Calculated properties

With r2SCAN+rVV10, we obtain for La5Sn2NTe (P4/mmm) an E_above_hull of 75 meV per atom, a crystal binding energy relative to isolated atoms of 5.16 eV per atom, a density of states at the Fermi level of 0.86 per eV per atom, an unenhanced Sommerfeld coefficient γ of 18.18 mJ/(mol K²), a volumetric mass density of 6.33 g/cm3 and a ΔEf with SOC of -1.229 eV per atom. Calculations on LaNi4Cu8 (I4/mmm) with r²SCAN yield an E_above_hull of 40 meV per atom, a crystal binding energy relative to isolated atoms of 4.20 eV per atom, a density of states at the Fermi level of 0.50 per eV per atom, an unenhanced Sommerfeld coefficient γ of 15.2 mJ/(mol K²) and a volumetric mass density of 8.76 g/cm3. Calculations on Sc2ZrNiCu2Al3 (Amm2) with r²SCAN yield an E_above_hull of 7 meV per atom, a crystal binding energy relative to isolated atoms of 4.66 eV per atom, a density of states at the Fermi level of 0.66 per eV per atom, an unenhanced Sommerfeld coefficient γ of 13.95 mJ/(mol K²) and a volumetric mass density of 5.07 g/cm3. With r²SCAN, we obtain for Sc4GaTe2Se (P2/m) an E_above_hull of 34 meV per atom, a crystal binding energy relative to isolated atoms of 4.55 eV per atom, a density of states at the Fermi level of 0.38 per eV per atom, an unenhanced Sommerfeld coefficient γ of 7.12 mJ/(mol K²), a volumetric mass density of 5.21 g/cm3 and a ΔEf with SOC of -1.290 eV per atom. Calculations on ordered Sr0.5Ca0.5Ag (Amm2) with r²SCAN yield an E_above_hull of 12 meV per atom, a crystal binding energy relative to isolated atoms of 2.69 eV per atom, a density of states at the Fermi level of 0.62 per eV per atom, an unenhanced Sommerfeld coefficient γ of 2.94 mJ/(mol K²) and a volumetric mass density of 4.87 g/cm3. With r²SCAN, we obtain for BaAl2Ge2 (I4/mmm) an E_above_hull of 106 meV per atom, a crystal binding energy relative to isolated atoms of 3.78 eV per atom, a density of states at the Fermi level of 0.24 per eV per atom, an unenhanced Sommerfeld coefficient γ of 2.85 mJ/(mol K²) and a volumetric mass density of 4.80 g/cm3. Experimentally, Ce2Re3Si5 (P4/mnc) has a Sommerfeld coefficient of 39.2 mJ/(mol K²) (from 2 to 8 K, from the heat capacity, on a single crystal). With r²SCAN, we obtain for Ce2Re3Si5 (P4/mnc) an E_above_hull of 0.0 meV per atom, a crystal binding energy relative to isolated atoms of 6.01 eV per atom, a density of states at the Fermi level of 0.72 per eV per atom, an unenhanced Sommerfeld coefficient γ of 17.0 mJ/(mol K²), a volumetric mass density of 9.58 g/cm3 and a ΔEf with SOC of -0.607 eV per atom. Calculations on TiPtCuAl (F-43m) with r²SCAN yield an E_above_hull of 0.0 meV per atom, a crystal binding energy relative to isolated atoms of 5.23 eV per atom, a density of states at the Fermi level of 0.33 per eV per atom, an unenhanced Sommerfeld coefficient γ of 3.08 mJ/(mol K²), a volumetric mass density of 9.70 g/cm3 and a ΔEf with SOC of -0.767 eV per atom. With r²SCAN, we obtain for VPt6Sn (P4/mmm) an E_above_hull of 3 meV per atom, a crystal binding energy relative to isolated atoms of 5.71 eV per atom, a density of states at the Fermi level of 0.50 per eV per atom, an unenhanced Sommerfeld coefficient γ of 9.36 mJ/(mol K²), a volumetric mass density of 17.87 g/cm3 and a ΔEf with SOC of -0.428 eV per atom. Calculations on Ca2Pt4AuSi3 (P-4m2) with r²SCAN yield an E_above_hull of 88 meV per atom, a crystal binding energy relative to isolated atoms of 5.30 eV per atom, a density of states at the Fermi level of 0.49 per eV per atom, an unenhanced Sommerfeld coefficient γ of 11.6 mJ/(mol K²), a volumetric mass density of 10.44 g/cm3 and a ΔEf with SOC of -0.853 eV per atom. Calculations on La6C2N (C2/m) with r2SCAN+rVV10 yield an E_above_hull of 3 meV per atom, a crystal binding energy relative to isolated atoms of 5.57 eV per atom, a density of states at the Fermi level of 0.68 per eV per atom, an unenhanced Sommerfeld coefficient γ of 14.40 mJ/(mol K²) and a volumetric mass density of 5.96 g/cm3. Calculations on ScZrIrZn (F-43m) with r²SCAN yield an E_above_hull of 36 meV per atom, a crystal binding energy relative to isolated atoms of 5.28 eV per atom, a density of states at the Fermi level of 0.40 per eV per atom, an unenhanced Sommerfeld coefficient γ of 3.72 mJ/(mol K²), a volumetric mass density of 9.20 g/cm3 and a ΔEf with SOC of -0.705 eV per atom. With r²SCAN, we obtain for Y2Au3Sn2 (R-3m) an E_above_hull of 65 meV per atom, a crystal binding energy relative to isolated atoms of 4.36 eV per atom, a density of states at the Fermi level of 0.34 per eV per atom, an unenhanced Sommerfeld coefficient γ of 5.60 mJ/(mol K²), a volumetric mass density of 10.65 g/cm3 and a ΔEf with SOC of -0.789 eV per atom. With r²SCAN, we obtain for Ni3CuBe2 (P4/mmm) an E_above_hull of 10 meV per atom, a crystal binding energy relative to isolated atoms of 4.54 eV per atom, a density of states at the Fermi level of 0.32 per eV per atom, an unenhanced Sommerfeld coefficient γ of 4.56 mJ/(mol K²) and a volumetric mass density of 7.59 g/cm3. Calculations on LaAg6Zn2 (P4/mmm) with r²SCAN yield an E_above_hull of 26 meV per atom, a crystal binding energy relative to isolated atoms of 2.83 eV per atom, a density of states at the Fermi level of 0.43 per eV per atom, an unenhanced Sommerfeld coefficient γ of 9.18 mJ/(mol K²) and a volumetric mass density of 8.80 g/cm3. Calculations on Ta5Nb4In2 (C2/m) with r²SCAN yield an E_above_hull of 79 meV per atom, a crystal binding energy relative to isolated atoms of 6.37 eV per atom, a density of states at the Fermi level of 0.96 per eV per atom, an unenhanced Sommerfeld coefficient γ of 24.8 mJ/(mol K²), a volumetric mass density of 12.22 g/cm3 and a ΔEf with SOC of 0.019 eV per atom. With r²SCAN, we obtain for Li2CdPb (Fm-3m) an E_above_hull of 11 meV per atom, a crystal binding energy relative to isolated atoms of 2.06 eV per atom, a density of states at the Fermi level of 0.30 per eV per atom, an unenhanced Sommerfeld coefficient γ of 2.88 mJ/(mol K²), a volumetric mass density of 7.05 g/cm3 and a ΔEf with SOC of -0.322 eV per atom. Calculations on Cu5InP (P4/mmm) with r²SCAN yield an E_above_hull of 77 meV per atom, a crystal binding energy relative to isolated atoms of 3.64 eV per atom, a density of states at the Fermi level of 0.27 per eV per atom, an unenhanced Sommerfeld coefficient γ of 4.48 mJ/(mol K²) and a volumetric mass density of 8.04 g/cm3. With r²SCAN, we obtain for Sc6AuGa5 (Cmmm) an E_above_hull of 48 meV per atom, a crystal binding energy relative to isolated atoms of 4.15 eV per atom, a density of states at the Fermi level of 0.58 per eV per atom, an unenhanced Sommerfeld coefficient γ of 16.3 mJ/(mol K²), a volumetric mass density of 5.98 g/cm3 and a ΔEf with SOC of -0.670 eV per atom. Calculations on Hf4PdCu (P4/mmm) with r²SCAN yield an E_above_hull of 6 meV per atom, a crystal binding energy relative to isolated atoms of 5.90 eV per atom, a density of states at the Fermi level of 0.59 per eV per atom, an unenhanced Sommerfeld coefficient γ of 8.28 mJ/(mol K²), a volumetric mass density of 12.93 g/cm3 and a ΔEf with SOC of -0.330 eV per atom. Calculations on Sr2La2MgRu3O12 (P1) with r²SCAN yield an E_above_hull of 4 meV per atom, a crystal binding energy relative to isolated atoms of 5.77 eV per atom, a density of states at the Fermi level of 0.06 per eV per atom, an unenhanced Sommerfeld coefficient γ of 2.8 mJ/(mol K²) and a volumetric mass density of 6.59 g/cm3. Calculations on V2Ni9Ag (P4/mmm) with r²SCAN yield an E_above_hull of 77 meV per atom, a crystal binding energy relative to isolated atoms of 4.58 eV per atom, a density of states at the Fermi level of 0.37 per eV per atom, an unenhanced Sommerfeld coefficient γ of 10.3 mJ/(mol K²) and a volumetric mass density of 9.08 g/cm3. Calculations on La2Pd5Sn (I4mm) with r²SCAN yield an E_above_hull of 89 meV per atom, a crystal binding energy relative to isolated atoms of 4.74 eV per atom, a density of states at the Fermi level of 0.12 per eV per atom, an unenhanced Sommerfeld coefficient γ of 2.24 mJ/(mol K²), a volumetric mass density of 9.14 g/cm3 and a ΔEf with SOC of -0.782 eV per atom. With r²SCAN, we obtain for RhAl2 (I4/mmm) an E_above_hull of 43 meV per atom, a crystal binding energy relative to isolated atoms of 5.04 eV per atom, a density of states at the Fermi level of 0.26 per eV per atom, an unenhanced Sommerfeld coefficient γ of 1.86 mJ/(mol K²) and a volumetric mass density of 6.22 g/cm3. Calculations on Mn2FeCo2IrAl2 (P-4m2) with r²SCAN yield an E_above_hull of 129 meV per atom, a crystal binding energy relative to isolated atoms of 4.73 eV per atom, a density of states at the Fermi level of 0.46 per eV per atom, an unenhanced Sommerfeld coefficient γ of 8.72 mJ/(mol K²), a volumetric mass density of 8.86 g/cm3 and a ΔEf with SOC of -0.371 eV per atom. With r2SCAN+rVV10, we obtain for TaNb2Te4S2 (P3m1) an E_above_hull of 108 meV per atom, a crystal binding energy relative to isolated atoms of 4.92 eV per atom, a density of states at the Fermi level of 0.61 per eV per atom, an unenhanced Sommerfeld coefficient γ of 12.87 mJ/(mol K²), a volumetric mass density of 6.86 g/cm3 and a ΔEf with SOC of -0.684 eV per atom. Calculations on Zr2CoZn16 (R3m) with r²SCAN yield an E_above_hull of 39 meV per atom, a crystal binding energy relative to isolated atoms of 2.26 eV per atom, a density of states at the Fermi level of 0.23 per eV per atom, an unenhanced Sommerfeld coefficient γ of 10.1 mJ/(mol K²) and a volumetric mass density of 7.74 g/cm3. Calculations on La2Pd2Ga (P4/mbm) with r²SCAN yield an E_above_hull of 44 meV per atom, a crystal binding energy relative to isolated atoms of 4.61 eV per atom, a density of states at the Fermi level of 0.64 per eV per atom, an unenhanced Sommerfeld coefficient γ of 7.60 mJ/(mol K²) and a volumetric mass density of 7.84 g/cm3. With r²SCAN, we obtain for RhPd2Ag (R-3m) an E_above_hull of 78 meV per atom, a crystal binding energy relative to isolated atoms of 4.09 eV per atom, a density of states at the Fermi level of 0.98 per eV per atom, an unenhanced Sommerfeld coefficient γ of 9.28 mJ/(mol K²) and a volumetric mass density of 11.54 g/cm3. Calculations on WPt2Zn (P4/mmm) with r²SCAN yield an E_above_hull of 37 meV per atom, a crystal binding energy relative to isolated atoms of 5.61 eV per atom, a density of states at the Fermi level of 0.48 per eV per atom, an unenhanced Sommerfeld coefficient γ of 4.52 mJ/(mol K²), a volumetric mass density of 17.96 g/cm3 and a ΔEf with SOC of -0.385 eV per atom. Calculations on Ba2Pt3CuGe4 (P-4m2) with r²SCAN yield an E_above_hull of 55 meV per atom, a crystal binding energy relative to isolated atoms of 4.74 eV per atom, a density of states at the Fermi level of 0.51 per eV per atom, an unenhanced Sommerfeld coefficient γ of 11.9 mJ/(mol K²), a volumetric mass density of 9.74 g/cm3 and a ΔEf with SOC of -0.677 eV per atom. With r²SCAN, we obtain for Sr2PtP3 (Fmmm) an E_above_hull of 114 meV per atom, a crystal binding energy relative to isolated atoms of 4.26 eV per atom, a density of states at the Fermi level of 0.33 per eV per atom, an unenhanced Sommerfeld coefficient γ of 4.74 mJ/(mol K²), a volumetric mass density of 5.73 g/cm3 and a ΔEf with SOC of -1.016 eV per atom.